Compound & Space group & Case & Theory & Remark & Result & experimental value \\
\hline
Fr$_4$CuSb$_2$Cl$_{12}$ & C2/m & - & r2SCAN+rVV10 & - & 3d orbital population per Cu atom (occupied states) 9.5; DOS-weighted average of E − E$_F$ over occupied Cu 3d states -1.98 eV; 5s orbital population per Sb atom (occupied states) 1.9; DOS-weighted average of E − E$_F$ over occupied Sb 5s states -8.12 eV; 5p orbital population per Sb atom (occupied states) 2.0; 3p orbital population per Cl atom (occupied states) 5.5 & - \\
P63/mmc Ho(0001) on Fm-3m SrSe(100) & - & - & r2SCAN+rVV10 with HSE06 band edges & this method failed a lab check: a barrier's change between two metals on one substrate; 4f levels left out & electron injection barrier 0.136 eV; hole injection barrier 2.80 eV & - \\
Zn17MnW18N36 & P-3m1 & - & DFT (r2SCAN) & - & formation energy from the elements -0.42 eV per atom & - \\
Ca2RuZn3 & R-3m & - & PBEsol+DMFT & - & long-time d-shell moment in the paramagnet (maximum over sites) 0.078 Bohr magnetons; maximum short-time (τ = 0) d-shell moment 1.324 Bohr magnetons; quasiparticle mass enhancement factor m*/m$_b$ 1.054 & - \\
MoNi5 & Cmmm & at 8 GPa & DFT (r2SCAN) & - & longest Mo–X distance (X = first-shell neighbor) 2.500 Å; volumetric strain -3.058 % & - \\
K$_2$CuP & Cmcm & - & r2SCAN+rVV10 & - & compression modulus 28 GPa & - \\
1L-PtTeS/1L-WTeSe & - & - & r2SCAN+rVV10 with HSE06 band edges & unreliable, as it has next to no gap; this method failed a lab check: barrier for holes & valence band offset E$_v$(WTeSe) − E$_v$(PtTeS) 0.914 eV & - \\
Pd5ZnIn4 & P4/mmm & - & DFT (r2SCAN) & metallic, and in good metals electrons carry most of the heat & ratio of bulk modulus to shear modulus 3.83; speed of sound (longitudinal) 4.22 km s⁻¹; sound velocity v$_T$ (shear mode) 1.86 km s⁻¹; v$_m$ 2.10 km s⁻¹; θ$_D$ 244 K; theoretical minimum κ$_L$ 0.68 W m⁻¹ K⁻¹ & - \\
SrCa2IrO6 & P21/c & - & DFT (r2SCAN) & - & largest sphere-integrated spin magnetisation 1.18 Bohr magnetons; energy of the lowest competing magnetic order relative to the lowest altermagnetic order -6.9 meV per magnetic atom & - \\
Zr2Rh on GaN(000-1) & - & - & r2SCAN with HSE06 band edges & this method failed its lab check & electron injection barrier 1.09 eV; hole injection barrier 2.07 eV & - \\
copper(II) phosphate & P$\bar{3}$m1 & - & DFT (r2SCAN) & - & CBM effective mass 14.00 m0 & - \\
TiCrAl$_6$ & P4/mmm & - & DFT (r2SCAN) & - & formation energy from the elements -0.28 eV per atom & - \\
zinc zirconate & R$\bar{3}$c & - & DFT (r2SCAN) & - & zinc electric field gradient (V$_{zz}$) 15.9 ×10²¹ V/m²; EFG asymmetry (Zn) 0.00; Zn NQCC (absolute value) 46.9 MHz; highest pure quadrupole resonance frequency of zinc 14.1 MHz; zirconium electric field gradient (V$_{zz}$) -0.80 ×10²¹ V/m²; EFG asymmetry (Zr) 0.00 & - \\
Au$_2$RhIn & P4/mmm & - & DFT (r2SCAN) & - & bare plasma frequency ω$_{pl}$ 4.91 eV; v$_F$,rms 8.56 ×10⁵ m/s; product of resistivity and mean free path 18.1 ×10⁻¹⁶ Ω m²; min. plasma freq. 2.74 eV; largest principal value of ω$_p$ 5.70 eV; ρλ product along the best axis 13.9 ×10⁻¹⁶ Ω m² & - \\
indium sulfide & R$\bar{3}$c & at 300 K & DFT (r2SCAN) & - & a-axis phonon thermal conductivity κ$_{ph}$ 3.5 W m⁻¹ K⁻¹; lattice thermal conductivity along the b axis 3.5 W m⁻¹ K⁻¹; phonon thermal conductivity parallel to c 4.5 W m⁻¹ K⁻¹ & - \\
ScGeSe3 & R-3 & - & DFT (r2SCAN) & - & compression modulus 23 GPa & - \\
TiZr & I4/mmm & - & DFT-LDA & - & computed band gap 0.00 eV & - \\
DyTmO$_2$(OH)$_2$ & Pm & - & hybrid DFT (HSE06) & 4f levels left out & computed lowest direct bandgap 5.76 eV & - \\
PNF$_2$ & Cmc2$_1$ & n-type carriers & HSE06 with spin–orbit coupling & - & highest power factor normalised by the relaxation time at room temperature with a Seebeck coefficient of magnitude no less than 100 microvolts per K 3.4 ×10¹⁰ W/(m K² s) & - \\
Hf$_2$Cu$_2$Sn & P4/mbm & - & DFT (r2SCAN) & - & cell volume per atom 17.6 A^3/atom & - \\
CaRhAsO$_6$ & P$\bar{3}$1c & - & DFT (r2SCAN) & - & calcium 3d density of states at the Fermi energy per eV per calcium atom 0.013; rhodium 4d density of states at the Fermi energy per eV per rhodium atom 0.67; arsenic 4s density of states at the Fermi energy per eV per arsenic atom 0.008; arsenic 4p density of states at the Fermi energy per eV per arsenic atom 0.007; oxygen 2p density of states at the Fermi energy per eV per oxygen atom 0.11 & - \\
Cs2MnF2Br4 & I4/mmm & - & DFT (r2SCAN) & - & largest atomic spin magnetic moment 3.025 Bohr magnetons & - \\
ZnVO$_3$ & P$\bar{1}$ & - & hybrid DFT (HSE06) & - & largest magnitude of the magnetisation integrated over one V-centred atomic sphere 0.74 Bohr magnetons & - \\
SrPdTeO$_6$ & P312 & free holes & r2SCAN with spin–orbit coupling & - & S at carrier concentration 1e+18 cm⁻³ and T = 300 K 662 μV/K; S at carrier concentration 1e+19 cm⁻³ and T = 300 K 465 μV/K; S at carrier concentration 1e+20 cm⁻³ and T = 300 K 273 μV/K; S at carrier concentration 1e+21 cm⁻³ and T = 300 K 122 μV/K & - \\
SrCu2Sn & R-3m & - & DFT (r2SCAN) & - & electronic density of states N(E$_F$) with SO coupling 0.27 per eV per atom & - \\
Cm$_6$ReO$_{12}$ & R$\bar{3}$ & - & r2SCAN shifted to the HSE06 gap & - & ordinary refractive index at 589 nm 2.39; refractive index n in the crystallographic c direction at λ = 589 nm 2.36 & - \\
LaNiGe3 & Cmmm & - & DFT (r2SCAN) & - & lanthanum 5d density of states at the Fermi energy per eV per lanthanum atom 0.42; lanthanum 4f density of states at the Fermi energy per eV per lanthanum atom 0.061; nickel 3d density of states at the Fermi energy per eV per nickel atom 0.36; germanium 4s density of states at the Fermi energy per eV per germanium atom 0.020; germanium 4p density of states at the Fermi energy per eV per germanium atom 0.17 & - \\
LiSi$_2$N$_3$ & Cmc2$_1$ & at 600 K & DFT (r2SCAN) & - & cubic anharmonicity of the forces at classical thermal amplitudes as a percentage of the harmonic term 16; four-phonon share of heat-carrying phonon scattering in per cent 12; percentage of lattice thermal conductivity from wave-like tunnelling 3 & - \\
L10 NiFe & P4/mmm & +0.5% biaxial strain in the (110) plane & vdW-DF2 & - & cell volume per atom 12.1 A^3/atom & unstrained NiFe (P4/mmm): volume = 11.49 Å³/atom (diffraction) \\
CaYAuZn & P4mm & - & DFT (r2SCAN) & - & elastic stiffness constant C$_{11}$ 88.7 GPa; elastic stiffness constant C$_{12}$ 42.1 GPa; elastic stiffness constant C$_{13}$ 37.5 GPa; elastic stiffness constant C$_{33}$ 89.4 GPa; elastic stiffness constant C$_{44}$ 31.8 GPa; elastic stiffness constant C$_{66}$ 36.5 GPa & - \\
TlRuTeO$_6$ & P312 & - & hybrid DFT (HSE06) & - & computed band gap 1.38 eV & - \\
Ba$_3$Sr$_3$Sb$_2$N$_2$ & P6$_3$/mmc & free holes & r2SCAN with spin–orbit coupling & The undoped crystal's own electrons and holes change the coefficient by 10 μV/K or more up to 10¹⁸ per cm³ at 900 K, and the second set's often at heavier doping and lower temperature too. Those values hang on the gap, and on giving electrons and holes the same relaxation time. r2SCAN usually makes a gap too narrow. HSE06 gives these bands a gap of 1.25 eV & S at carrier concentration 1e+18 cm⁻³ and T = 900 K 521 μV/K; S at carrier concentration 1e+19 cm⁻³ and T = 900 K 374 μV/K; S at carrier concentration 1e+20 cm⁻³ and T = 900 K 205 μV/K & - \\